DFT results

Na2ReO3 (space group P63/mcm) by r2SCAN meta-GGA → vibrational entropy (50 K) 10.2 J/(mol K), vibrational entropy (100 K) 37.2 J/(mol K), vibrational entropy (200 K) 94.2 J/(mol K), vibrational entropy (298 K) 139.2 J/(mol K), vibrational entropy (600 K) 231.0 J/(mol K), vibrational entropy (1000 K) 304.2 J/(mol K)
CaFe2O4-type BaGd2O4 by r2SCAN meta-GGA → vibrational entropy (50 K) 16.8 J/(mol K), vibrational entropy (100 K) 56.0 J/(mol K), vibrational entropy (200 K) 129.5 J/(mol K), vibrational entropy (298 K) 186.2 J/(mol K), vibrational entropy (600 K) 298.9 J/(mol K), vibrational entropy (1000 K) 386.4 J/(mol K)
monoclinic Cu2NiSnO4 (space group P2/m) by r²SCAN+U → vibrational entropy (50 K) 16.0 J/(mol K), vibrational entropy (100 K) 52.0 J/(mol K), vibrational entropy (200 K) 120.0 J/(mol K), vibrational entropy (298 K) 176.0 J/(mol K), vibrational entropy (600 K) 297.6 J/(mol K), vibrational entropy (1000 K) 395.2 J/(mol K)
YSb3S6 (space group P21/m) by r²SCAN+rVV10 → vibrational entropy (50 K) 46 J/(mol K), vibrational entropy (100 K) 121 J/(mol K), vibrational entropy (200 K) 248 J/(mol K), vibrational entropy (298 K) 336 J/(mol K), vibrational entropy (600 K) 504 J/(mol K), vibrational entropy (1000 K) 630 J/(mol K)
orthorhombic Dy3ReO7 (space group C222_1) by r2SCAN meta-GGA → vibrational entropy (50 K) 20 J/(mol K), vibrational entropy (100 K) 68 J/(mol K), vibrational entropy (200 K) 163 J/(mol K), vibrational entropy (298 K) 242 J/(mol K), vibrational entropy (600 K) 409 J/(mol K), vibrational entropy (1000 K) 543 J/(mol K)
MgSb2Se4 (space group C2/m) by r²SCAN+rVV10 → vibrational entropy (50 K) 44.8 J/(mol K), vibrational entropy (100 K) 113.4 J/(mol K), vibrational entropy (200 K) 214.2 J/(mol K), vibrational entropy (298 K) 280.0 J/(mol K), vibrational entropy (600 K) 399.0 J/(mol K), vibrational entropy (1000 K) 487.9 J/(mol K)
cubic TaW7 (space group Im-3m) by r2SCAN meta-GGA → vibrational entropy (50 K) 16.0 J/(mol K), vibrational entropy (100 K) 76.0 J/(mol K), vibrational entropy (200 K) 184.0 J/(mol K), vibrational entropy (298 K) 256.8 J/(mol K), vibrational entropy (600 K) 392.8 J/(mol K), vibrational entropy (1000 K) 493.6 J/(mol K)
trechmannite (AgAsS2) by r2SCAN meta-GGA → vibrational entropy (50 K) 26.8 J/(mol K), vibrational entropy (100 K) 61.6 J/(mol K), vibrational entropy (200 K) 113.6 J/(mol K), vibrational entropy (298 K) 149.2 J/(mol K), vibrational entropy (600 K) 216.0 J/(mol K), vibrational entropy (1000 K) 266.4 J/(mol K); vs experiment: AgAsS2 (C2/c): standard entropy 150.5 J/(mol K) (298.15 K, evaluated compilation)